Formula	Symmetry	measured	Functional	Remark	Result
SrFeZnP	P4/nmm, #129	-	r2SCAN+rVV10	-	average Sr Bader charge 1.34 e; average Fe Bader charge 0.44 e; average Zn Bader charge -0.45 e; average P Bader charge -1.32 e
BaIrB	P4/nmm	-	r2SCAN+rVV10	-	mean atomic volume 24.8 Å^3/atom
Mg2(Se2O5)(SeO3)	P-1, #2	-	DFT (r2SCAN)	-	electron band mass 5.00 m_0
LaMgAuP2	P3m1, #156	-	HSE06 with spin–orbit coupling	-	intrinsic a-axis thermopower at 600 K 146 uV/K; intrinsic a-axis thermopower at 900 K 104 uV/K; intrinsic c-axis thermopower at 600 K -249 uV/K; intrinsic c-axis thermopower at 900 K -134 uV/K
ZrTeSe4	C2/m, #12	-	r2SCAN+rVV10	-	E_exf 18.2 meV/Å²; layer exfoliation energy (ΔE_exf) 80 meV atom⁻¹; ionisation energy I of the free-standing layer 5.86 eV
Bi2MgAlO6	P21/c	-	hybrid DFT (HSE06)	-	calculated bandgap 0.00 eV
AgGaO2	I-42d	AgGaO2 (3-layer polytype, R-3m): bulk modulus = 169 GPa (powder, synchrotron XRD to 9.7 GPa)	DFT (r2SCAN)	-	bulk elastic modulus 114 GPa
Y4Ag3Zn	P4/mmm, #123	-	PET-MAD-S 1.6 (machine-learned potential)	-	shear modulus (VRH average) 29.42 GPa; Young's modulus (Voigt–Reuss–Hill average) 76.76 GPa; c11 95.87 GPa; c12 50.94 GPa; c13 49.94 GPa; c33 96.22 GPa
RhCu2Al4	Cmmm, #65	-	PET-OMat-S (machine-learned potential)	-	bulk elastic modulus 125 GPa
SrAuNi4	P-6m2	-	DFT (PBEsol)	-	net magnetization 0.27 μB per atom
Cs3LaU2O9	P-3m1, #164	-	DFT (r2SCAN)	-	ΔE_hull 60 meV atom⁻¹; E_coh 5.86 eV per atom; mass per unit volume 7.23 g cm⁻³; formation energy per atom including spin-orbit coupling -3.061 eV per atom
Cu2AsSeS2	Cmc21, #36	-	DFT (r2SCAN)	has imaginary modes; without LO-TO splitting	highest phonon wavenumber at q = 0 (without LO–TO splitting) 315 cm-1